Computed values

cubic nickel oxide, biaxially strained by -1.6% in the (110) plane / GGA-PBE (remark: not the ground state) / cell volume per atom: 9.2 Å3/atom; vs expt.: unstrained NiO (Fm-3m): volume 9.12 Å³/atom (diffraction)
Y (yttrium) (space group Im3̄m), at 6 GPa / MEAM (force field) / cell volume per atom: 29.7 Å3/atom; vs expt.: Y (P63/mmc) at ambient pressure: volume 33.79 Å³/atom (diffraction)
GaSBr (space group Pmmn) / PBE+D3(BJ) / cell volume per atom: 22.9 Å3/atom
Ag₂HgSnS₄ (space group I4̄2m) / r²SCAN+rVV10 / cell volume per atom: 24.3 Å3/atom